orthorhombic NiSr2Ge3 (Fmmm) | r²SCAN | average Sr Bader charge: 1.39 e | average Ni Bader charge: -0.55 e | average Ge Bader charge: -0.74 e
Ruddlesden-Popper Ba2ZrO4 (I4/mmm), at 300 K | r²SCAN | lattice thermal conductivity: 3.7 W/m·K | isotope-pure lattice thermal conductivity (LTC): 3.7 W/m·K | lattice thermal conductivity κ_L for 100 nm grains: 2.8 W/m·K | lattice thermal diffusivity: 1.7 mm²/s | isochoric heat capacity per unit volume: 2.10 MJ/(m³ K) | heat-capacity-weighted mean anharmonic linewidth relative to frequency (%): 4.5
tetragonal Zn2MgO3 (I-4m2), at 15 GPa | r²SCAN | theoretical smallest direct gap: 2.180 eV [lab value: Zn2MgO3 (alloy, P63mc): band gap 3.99 eV (film, optical transmission)]
monoclinic AuCs4H2Cl (P2/m) | r²SCAN+rVV10 | valence-band separation E_v1 − E_v2: 0.16 eV
orthorhombic PdCuO2 (Pmna) | r²SCAN+U | average Cu Bader charge: 1.13 e | average Pd Bader charge: 0.87 e | average O Bader charge: -1.00 e
Rb2NaNbOF5 (I4mm) | r²SCAN | electric field gradient (EFG) V_zz at rubidium nuclei: -1.44 ×10²¹ V/m² | EFG asymmetry (Rb): 0.61 | Rb quadrupolar coupling constant C_Q (absolute value): 4.65 MHz | frequency of the uppermost Rb NQR line: 2.46 MHz | electric field gradient (EFG) V_zz at sodium nuclei: -0.31 ×10²¹ V/m² | EFG asymmetry (Na): 0.01
zinc-blende GaAs, Cu–C defect pair (Cu_Ga–C_As) | HSE (remark: another spin is within 0.1 eV) | total magnetization for charge state q = -1: 2 Bohr magnetons
orthorhombic ordered Sn1.5Si1.5Pb (Amm2), at 3 GPa | LDA | lowest optical phonon frequency at Γ (imaginary shown as negative): 20.12 cm^-1
MnCo4Ga3 (R-3m), -1.2% biaxial strain in the (0001) plane | SevenNet-0 (machine-learned potential) (remark: without LO-TO splitting) | highest Γ-point phonon frequency: 228 cm^-1
tetragonal Pb3SnZn2Rh8Fe2 (I4/mmm), -1.6% uniaxial strain along [001] | PBEsol+DMFT | long-time d-shell moment in the paramagnet (maximum over sites): 2.898 Bohr magnetons | largest unscreened (instantaneous) d-shell local moment: 3.012 Bohr magnetons
cubic MoNa2O4 (Fd-3m) | r²SCAN | 1D u_rms(Na) at 0 K: 0.064 Å | 1D u_rms(Mo) at 0 K: 0.036 Å | 1D u_rms(O) at 0 K: 0.062 Å
CaPt2Sn4 (Pnma) | r²SCAN | maximum ρλ over the transport axes: 30.4 ×10⁻¹⁶ Ω m²